First-principles data

formula, space group, case, theory, remark, result, measured
Hf2GaAl6, C2/m, -, r2SCAN, -, mean Bader basin volume (Hf) 16.6 Å³; mean Bader basin volume (Ga) 19.4 Å³; mean Bader basin volume (Al) 17.0 Å³, -
BaSr2Cd4 intermetallic, Immm, -, r2SCAN, -, mean Bader basin volume (Ba) 30.7 Å³; mean Bader basin volume (Sr) 25.1 Å³; mean Bader basin volume (Cd) 40.4 Å³, -
magnesium cadmium oxide MgCdO2, R-3m, -, r2SCAN, -, highest phonon frequency 599 cm-1; highest longitudinal phonon frequency at gamma 599 cm-1; mean phonon frequency 300 cm-1; Debye temperature of the mean phonon frequency 575 K; widest phonon gap 0 cm-1; zero point energy 55.8 meV/atom, -
U4Te3O4, I4/mmm, -, PBEsol, -, lattice constant a 3.927 Å; lattice constant c 26.94 Å; density 11.18 g/cm³; mean distance to the nearest neighbour 2.534 Å; shortest distance from U to its first shell of neighbours 2.253 Å; longest distance from U to its first shell of neighbours 2.359 Å, "a = 4.01, c = 27.54 Å (single crystal, single-crystal X-ray diffraction)"
Pnma TiSi(110) on Im-3m Ir3Ge7(110), -, -, r²SCAN+rVV10, -, work of separation 2.62 J/m²; shortest distance across 2.39 Å; contact potential -0.685 eV, -
Ba2PCl (10-14) (R-3m)/Si (111) (Fd-3m) heterojunction, -, -, r²SCAN+rVV10 with HSE06 band edges, -, valence offset (film less substrate) -0.463 eV; conduction offset (film less substrate) 0.237 eV, -
hcp aluminum, -, -, r2SCAN, -, interband ε2 (0.5 eV) 35; interband ε2 (0.75 eV) 49; interband ε2 (1 eV) 68; interband ε2 (1.25 eV) 87; interband ε2 (1.5 eV) 40; interband ε2 (2 eV) 15, -
Pm-3m CuAu3(100) on P4/nmm BiOF(001), -, -, r²SCAN+rVV10, this method failed a lab check: work of separation, work of separation 0.730 J/m², -
VZrCN, P4/nmm, lattice parameters set to VTiCN values, HSE06, -, density of states within about 0.2 eV of the Fermi level 0.355 states/eV per atom, -
BeGeAs2, I-42d, Be_Ge defect, r²SCAN with HSE06 band edges, further charges may be stable, transition level above valence band (0/-1) 0.04 eV; transition level below conduction band (0/-1) 1.26 eV; transition level above valence band (-1/-2) 0.14 eV; transition level below conduction band (-1/-2) 1.16 eV, -
Ta3Ru8Sn5 intermetallic, P4/mmm, -, r2SCAN, -, bulk modulus 231 GPa, -
cesium vanadium chloride Cs3V2Cl9, P6_3/mmc, -, r²SCAN+U+rVV10, -, isochoric specific heat at 298 K 0.401 J/(g K), -
RbLiSr2Br6, R3, -, r²SCAN+rVV10, -, electron density of states mass 0.38 m_e; effective density of conduction states at 300 K 5.8e+18 per cm³; distance to the next conduction band 1.21 eV; hole mass 7.5 m_e; hole density of states mass 16 m_e; effective density of valence states at 300 K 1.7e+21 per cm³, -
bismuth copper protactinium sulfide Bi2CuPaS6, R3, -, r²SCAN+rVV10, -, electron mass (in the ab plane) 16 m_e; electron mass (along c) 7.6 m_e, -
ruthenium trioxide, P6_322, "(11-20)-oriented surface, t_film = 7.1 Å", PBEsol+DMFT, -, largest lasting moment of a d shell in the paramagnet 0.241 μB; largest instantaneous moment of a d shell 1.665 μB; mass enhancement of the quasiparticles 1.147, -
SrPt2Au10, Fmmm, -, r2SCAN, -, plasma frequency 4.56 eV; rms Fermi velocity 7.37 ×10⁵ m/s; resistivity times mean free path 18.4 ×10⁻¹⁶ Ω m²; lowest plasma frequency 3.89 eV; highest plasma frequency 4.98 eV; resistivity times mean free path along best axis 15.7 ×10⁻¹⁶ Ω m², -
yttrium palladium arsenide Y2Pd8As, P4/mmm, -, r2SCAN, -, permittivity at 633 nm (ε1) 4.5; permittivity at 633 nm (ε2) 26, -
NaGaCl3, P21/c, -, r²SCAN+rVV10, -, distance to the next valence band 0.03 eV, -
Ba2Ta5O9, P4/mmm, -, r2SCAN, -, energy of formation -2.83 eV per atom, -
magnesium silver gallium telluride Mg2AgGaTe4, I-42m, -, PBEsol, without LO-TO splitting, top optical phonon 261 cm⁻¹, -
strontium magnesium phosphide Sr2Mg2P3, C2/m, electrons, HSE06+SOC, -, highest power factor over relaxation time (300 K) 7.1 ×10¹⁰ W/(m K² s); highest power factor over relaxation time (600 K) 16 ×10¹⁰ W/(m K² s); highest power factor over relaxation time (900 K) 22 ×10¹⁰ W/(m K² s), -
amorphous Fe64B27Hf9, -, -, r2SCAN, a learned potential made the glass, density 8.37 g/cm³, -
cadmium mercury zinc sulfide CdHg2ZnS4, Cm, -, HSE06, -, energy of formation -0.55 eV per atom, -
Ba6PtAgIn intermetallic, P312, -, r2SCAN, -, energy above hull 91 meV/atom; cohesive energy 2.95 eV/atom; density 4.53 g/cm³; formation energy with spin-orbit coupling -0.359 eV/atom, -
Mg2Pd4InSn, R-3m, (01-15) surface, r2SCAN, -, surface energy 1.17 J/m², -
zirconium germanide Zr10Ge7, P-31m, -, r2SCAN, -, phonon energy below which half of the resistivity at 77 K lies 15 meV, -
sodium bismuth hydride Na4BiH, C2/m, -, r²SCAN shifted to the HSE06 gap+SOC, -, refractive index at 589 nm (along b) 2.86; refractive index at 589 nm (at 40° from a) 2.86; refractive index at 589 nm (at 28° from c) 2.89, -
YAg4Si2, Cmmm, -, r2SCAN, -, field gradient Vzz (Y) 1.85 ×10²¹ V/m²; field gradient's asymmetry (Y) 0.03; field gradient Vzz (Si) 0.73 ×10²¹ V/m²; field gradient's asymmetry (Si) 0.21, -
niobium iridium silicide NbIrSi, F-43m, lattice parameters set to NbIrGe values, HSE06, -, lowest optical phonon at the zone centre (negative if imaginary) 220.9 cm⁻¹, -
wurtz-kesterite Li2ZnSnSe4, -, "Va_Sn defect, defect formation energy minimized over growth conditions", r²SCAN with HSE06 band edges, -, formation energy with Fermi level at valence band top (charge +2) 0.19 eV; formation energy with Fermi level at valence band top (charge +1) 0.88 eV; formation energy with Fermi level at valence band top (charge 0) 2.15 eV; formation energy with Fermi level at valence band top (charge -1) 4.37 eV; formation energy with Fermi level at valence band top (charge -2) 6.12 eV; formation energy with Fermi level at valence band top (charge -3) 8.19 eV, -
francium thallium sulfide FrTlS, Pnma, -, r²SCAN+rVV10, -, electron mass (along a) 0.36 m_e; electron mass (along b) 0.48 m_e; electron mass (along c) 0.56 m_e, -
Hf4CuIn, P4/mmm, -, r2SCAN, -, nearest neighbours (Hf–Cu) 2.82 Å; nearest neighbours (Hf–Hf) 3.08 Å; nearest neighbours (In–In) 3.13 Å, -